Simulation summary

Q: What does the Bethe-Salpeter equation (on r2SCAN's bands) give for thortveitite-type Sc2Ge2O7 (C2/m) (gap: G0W0)?
A: The BSE binding energy of the lowest singlet exciton is 1.177 eV, the energy of the first bright exciton relative to the lowest singlet exciton is 0.000 meV, the energy of the first non-dark singlet exciton relative to the lowest singlet is 0.000 meV, the total oscillator strength of the first bright excitonic transition is 0.33 per nm³, the lowest bright exciton oscillator strength for optimally polarised light is 1.0 per nm³ and the exciton singlet–triplet splitting is 49.5 meV.

Task: estimate the DFT (r2SCAN) result for Li3BiO4 (P42/mnm).
Answer: formation energy per atom -1.68 eV atom⁻¹

Task: estimate the DFT (r2SCAN) result for BaNi2Bi2 (C2/m).
Answer: elastic stiffness constant C44 37.8 GPa, elastic stiffness constant C55 24.2 GPa, elastic stiffness constant C66 21.0 GPa, elastic stiffness constant C15 -7.6 GPa, elastic stiffness constant C25 3.7 GPa and elastic stiffness constant C35 -2.0 GPa

Task: estimate the r2SCAN and r2SCAN+rVV10 result for MgAl2Te2Se2 (C2) (remark: signs depend on the cell's orientation).
Answer: lattice-mediated part of the Pockels coefficient r12 -0.16 pm/V, lattice-mediated part of the Pockels coefficient r43 0.30 pm/V, lattice-mediated part of the Pockels coefficient r61 0.07 pm/V, lattice-mediated part of the Pockels coefficient r32 -0.17 pm/V, lattice-mediated part of the Pockels coefficient r22 -0.11 pm/V and lattice-mediated part of the Pockels coefficient r52 0.01 pm/V

Task: estimate the r2SCAN+U result for MnF6 (P-1).
Answer: largest atomic magnetic moment 1.40 Bohr magnetons, μ0M 0.14 T and magnetic energy difference ΔE = E_other − EFM (lowest-energy other order) 11 meV per magnetic atom

Task: estimate the hybrid DFT (HSE06) result for Ba2CuO2Cl (R-3m).
Answer: calculated lowest direct bandgap 3.88 eV and calculated E_gap with SO coupling 3.86 eV

Experiment gives In2O3 (bixbyite, Ia-3) an electronic permittivity of 4.6.
Task: estimate the DFT (r2SCAN) result for corundum-type In2O3 (R-3c).
Answer: dE_g/dT at room temperature -0.67 meV/K, zero-point motion correction to the bandgap -371 meV, Eg(300 K) − Eg(static lattice) -481 meV, temperature-induced bandgap shift from 0 K to 300 K -110 meV and average ion-clamped dielectric constant 4.50

Q: What does DFT (r2SCAN) give for Zn2SnS4 (I-4)?
A: The net magnetic moment μ is 0.00 μB/atom.

Task: estimate the DFT (r2SCAN) result for Sc4NiBi2 (I4/mcm).
Answer: calculated E_gap with SO coupling 0.00 eV

Q: What does DFT (r2SCAN) give for V4Au2CN (P-3m1)?
A: The bulk modulus B is 193 GPa.

Experiment gives Nb3Au (Pm-3n) a volume of 17.66 Å³/atom (diffraction).
Q: What does OFR2 give for Nb3Au (P4/mmm)?
A: The average volume per atom is 17.5 Å³/atom.

Task: estimate the DFT (r2SCAN) result for PbGe2 (Imm2).
Answer: formation energy per atom 0.18 eV atom⁻¹